| formula | space group | functional | bandgap E_g (QSGW + vertex) [eV] | minimum direct band gap from QSGW with vertex corrections [eV] | observed |
|---|---|---|---|---|---|
| Ga2GeTe | I-42d | QSGW with the vertex | 1.28 | 1.28 | - |
| HfSe2 | P-3m1 | QSGW with the vertex | 1.15 | 2.30 | band gap 1.13 eV (CdI2 type, indirect, optical absorption), smallest direct gap 2.02 eV (1T, reflectivity) |
| CrVO4-type InVO4 | - | QSGW with the vertex | 5.87 | 5.89 | - |